Computed values

Formula	Symmetry	System	Functional	Remark	Computed bandgap energy [eV]	observed
LiNdO2	Pmmn	permittivity: PBEsol	an optimally tuned hybrid with PBEsol's permittivity	4f levels left out	4.4	-
SrCaSi2N4	P-1	-	HSE06	-	4.7	-
BaAg2ZrS4	No. 23	-	HSE06	-	1.9	-
Na2BaSnS4	No. 122	-	HSE06	-	2.9	band gap 3.27 eV (tetragonal, single crystal)
rocksalt magnesium monosulfide	-	-	PBE	-	2.8	-
ZrMnSi	No. 189	-	r2SCAN	-	0.0	-
TaCoNiAl	No. 99	-	PBE	-	0.0	-
(010)-oriented ordered Sn0.5Si0.5O2 surface	No. 65	6.4 Å film	PBEsol	-	1.6	-
BaAuSeF	No. 67	-	G0W0 with spin-orbit coupling	-	2.7	-
KI	Fm-3m	at 4 GPa	MS2	-	5.0	KI (rocksalt, Fm-3m) at ambient pressure: band gap 6.2 eV
ordered GaSe0.75S0.25	No. 156	+2% biaxial strain in the (0001) plane	r2SCAN+D3(BJ)	-	0.9	-
hcp zinc metal	-	+4.5% biaxial strain in the (11-20) plane, other dimensions held	PW91	-	0.0	unstrained Zn (P63/mmc): band gap 0 eV (a metal, no gap)
Ti2RuIr	No. 225	-	PBEsol	-	0.0	-
potassium tetraperoxoniobate(V)	No. 121	-	r2SCAN	-	3.3	-
zincblende copper monochloride	No. 216	-	r2SCAN+D3(BJ)	-	1.0	band gap 3.4 eV (sphalerite, 4.2 K, direct)
LaSbTe	No. 139	-	r2SCAN+rVV10	-	0.0	-